Calculated properties

1. NbWAl [Cmcm]: PET-OMat-S (machine-learned potential) softest optical mode frequency at q = 0 (negative if unstable) 78.26 cm⁻¹
2. Sr$_5$Ag [P4/mmm]: DFT (r2SCAN) length of lattice vector a 4.089 Å, cell parameter along the c axis 16.69 Å, mass density 3.248 g/cm3, average nearest-neighbor distance 3.761 Å
3. Sc$_2$SnPo$_4$ [C2/m]: r2SCAN+rVV10 mean Bader effective charge Q$_B$ of Sc 1.61 e, mean Bader effective charge Q$_B$ of Sn 0.61 e, mean Bader effective charge Q$_B$ of Po -0.96 e
4. NiZn$_2$Si$_2$ [C2/m]: DFT (r2SCAN) 3d-projected electron count per Ni site in the occupied bands 9.0, occupied Ni 3d band center relative to the Fermi level -2.79 eV, 3d-projected electron count per Zn site in the occupied bands 10, occupied Zn 3d band center relative to the Fermi level -7.73 eV, 3p-projected electron count per Si site in the occupied bands 3.3, occupied Si 3p band center relative to the Fermi level -4.46 eV
5. Rb$_2$Pt$_3$S$_4$ [Fmmm], Pt monovacancy ($\mathrm{V_{Pt}}$), site 8e at 0.25 0.25 0: r2SCAN+rVV10 with HSE06 band edges (remark: further charges may be stable) double acceptor level (1-/2-) above E$_v$ 1.25 eV, double acceptor level (1-/2-) below E$_c$ 1.12 eV
6. K$_2$O$_2$ [Immm]: r2SCAN+SOC spin splitting ΔE$_{VB}$ 0.00 meV, α (VB spin splitting) 0.00 eV Å, spin-orbit-induced spin splitting in the conduction band 0.00 meV, conduction-band spin-splitting constant α 0.00 eV Å
7. stannite Ag$_2$ZnSnS$_4$, -0.5% biaxial strain in the (110) plane: DFT (r2SCAN) energy difference ΔE with respect to the unstrained lattice 0.376 meV/atom, ⟨σ$_∥$⟩ (tension positive) -0.528 GPa
8. W gate on amorphous HfSiO$_4$: DFT (r2SCAN) (remark: a learned potential made the glass; this method failed a lab check: effective work function on HfO₂) effective work function 4.29 eV
9. Ni$_3$CuZn$_2$ [P4/mmm]: DFT (r2SCAN) Ni–Cu nearest-neighbor distance 2.43 Å, Ni–Zn nearest-neighbor distance 2.44 Å
10. Sc$_3$Rh$_5$Pd$_2$P$_2$ [I4/mmm]: DFT (r2SCAN) σ$_{abs}$/V for a small spherical nanoparticle in water at λ = 400–700 nm 13 μm²/μm³, σ$_{abs}$/V for a small spherical nanoparticle in water at λ = 700–1350 nm 5.2 μm²/μm³
11. EuAu$_5$ [P6/mmm]: DFT (r2SCAN) volume per atom 21.0 Å³ per atom; vs experiment: volume 20.53 Å³/atom (diffraction)
12. famatinite-type Cu$_3$SbSe$_4$: OFR2 E$_{form}$ -0.19 eV/atom; vs experiment: formation enthalpy -178.6 kJ/mol (powder, 298 K, EMF)
13. BaPd$_2$Bi$_2$ [P2$_1$/m], (001) surface, Ba termination above Bi: r2SCAN+rVV10 workfunction 2.11 eV
14. C14H24Br3CoN4 [P-1]: r2SCAN+rVV10 elastic modulus c$_{11}$ 33.7 GPa, elastic modulus c$_{12}$ 7.8 GPa, elastic modulus c$_{13}$ 14.2 GPa, elastic modulus c$_{22}$ 34.4 GPa, elastic modulus c$_{23}$ 13.3 GPa, elastic modulus c$_{33}$ 33.6 GPa
15. FeTiF$_6$ [P$\bar{1}$]: r2SCAN+U elastic modulus c$_{11}$ 38.2 GPa, elastic modulus c$_{12}$ -13.3 GPa, elastic modulus c$_{13}$ 14.6 GPa, elastic modulus c$_{22}$ 38.8 GPa, elastic modulus c$_{23}$ 19.4 GPa, elastic modulus c$_{33}$ 63.1 GPa
16. CaVO3 [P-1]: r2SCAN+U bulk modulus B$_0$ 136 GPa
17. La$_6$Ga$_2$NF [Fm$\bar{3}$m]: r2SCAN+rVV10 La-5d N(E$_F$) per eV per La atom 0.72, La-4f N(E$_F$) per eV per La atom 0.13, Ga-4s N(E$_F$) per eV per Ga atom 0.014, Ga-4p N(E$_F$) per eV per Ga atom 0.18, N-2p N(E$_F$) per eV per N atom 0.047, F-2p N(E$_F$) per eV per F atom 0.019
18. TbCuAl [P$\bar{6}$2m]: DFT (r2SCAN) bulk modulus B$_0$ 88 GPa
19. Pd2PtCu2Au2 [C2/m]: DFT (r2SCAN) ρ × λ (worst axis) 17.4 ×10⁻¹⁶ Ω m²
20. Ba(OH)Cl·2H$_2$O [P4/nmm]: r2SCAN+rVV10 G 15.7 GPa, Young's modulus E 40.5 GPa, ν 0.29, mass density 3.30 g/cm3, bulk modulus −V(∂P/∂V) 30.3 GPa, A^U 0.97
21. ZnCo$_3$(P$_2$O$_7$)$_2$ [P2$_1$/c]: hybrid DFT (HSE06) calculated E$_g$ (direct) 4.37 eV
22. MgHgTe2 [I-42d], (110) surface: r2SCAN+rVV10 surface semilocal IP 5.59 eV, surface electron affinity χ from a semilocal functional 4.33 eV
23. AsF$_5$ [P6$_3$/mmc]: r2SCAN+rVV10 m*$_{DOS}$ (electrons) 0.82 m_0, conduction band effective density of states N$_c$ at 300 K 1.9e+19 cm⁻³, gap to the next-higher conduction band 0.92 eV, effective hole mass 15 m_0, m$_h$* (DOS) 19 m_0, valence band effective density of states N$_v$ at 300 K 2.1e+21 cm⁻³
24. C$_9$H$_{14}$ClNO$_4$ [P$\bar{1}$]: r2SCAN+rVV10 H–N nearest-neighbor distance 1.03 Å, C–H nearest-neighbor distance 1.08 Å, nearest-neighbour C–C distance 1.39 Å, O–Cl nearest-neighbor distance 1.44 Å
25. Na$_6$B$_2$AsP$_3$ [R3]: MACE-MPA-0 (machine-learned potential) E$_{form}$ -0.32 eV/atom
26. Ag$_3$Sc$_3$NpS$_8$ [R$\bar{3}$m]: DFT (r2SCAN) E_above_hull 34 meV/atom, cohesive energy of the solid 4.73 eV/atom, mass density 5.05 g/cm3
27. trigonal SrZn$_2$As$_2$(0001)/hexagonal WSe$_2$(0001) stack: r2SCAN+rVV10 ideal work of separation 0.359 J/m², d$_{min}$ (film–substrate) 2.98 Å, interface dipole (ID) 0.255 eV
28. ScHfN$_2$ [R$\bar{3}$m]: DFT-PBEsol ρ$_{ph}$(300 K) along the highest-conductivity axis, with SOC 10.03 micro-ohm cm, ρ$_{max}$/ρ$_{min}$ over crystal directions (SOC included) 1.02, phonon-limited resistivity at 77 K from the Ziman formula, including spin-orbit coupling 0.66 micro-ohm cm, relative temperature coefficient of the electron-phonon resistivity, d(ln ρ)/dT, at 300 K with spin-orbit coupling (SOC) 0.482 % per K, τ$_{Drude}$ (300 K, SOC) 10.6 fs, ħω_p (PBEsol+SOC) 6.75 eV
29. Chevrel-phase Mo$_3$S$_4$: DFT (r2SCAN) r.m.s. velocity on the Fermi surface 1.86 10⁵ m/s, plasma frequency along the a axis 1.68 eV, plasma frequency for light polarized along b 1.68 eV, c-axis plasma frequency 1.61 eV
30. Nb$_2$Co$_2$GaBi [I$\bar{4}$2d], holes: HSE06+SOC absolute Seebeck coefficient S(T = 300 K) at doping level N = 1e+18 cm⁻³ 495 μV K⁻¹, absolute Seebeck coefficient S(T = 300 K) at doping level N = 1e+19 cm⁻³ 306 μV K⁻¹, absolute Seebeck coefficient S(T = 300 K) at doping level N = 1e+20 cm⁻³ 167 μV K⁻¹, absolute Seebeck coefficient S(T = 300 K) at doping level N = 1e+21 cm⁻³ 106 μV K⁻¹
31. RbSc$_3$F$_{10}$ [Pmma], holes: r2SCAN+SOC (remark: The holes are so heavy that they may hop rather than move in bands, which the calculation assumes) absolute Seebeck coefficient S(T = 600 K) at doping level N = 1e+18 cm⁻³ 795 μV K⁻¹, absolute Seebeck coefficient S(T = 600 K) at doping level N = 1e+19 cm⁻³ 597 μV K⁻¹, absolute Seebeck coefficient S(T = 600 K) at doping level N = 1e+20 cm⁻³ 398 μV K⁻¹, absolute Seebeck coefficient S(T = 600 K) at doping level N = 1e+21 cm⁻³ 193 μV K⁻¹
32. HgCd$_4$Te$_5$ [R3m]: r2SCAN+rVV10 bulk modulus B$_0$ 43 GPa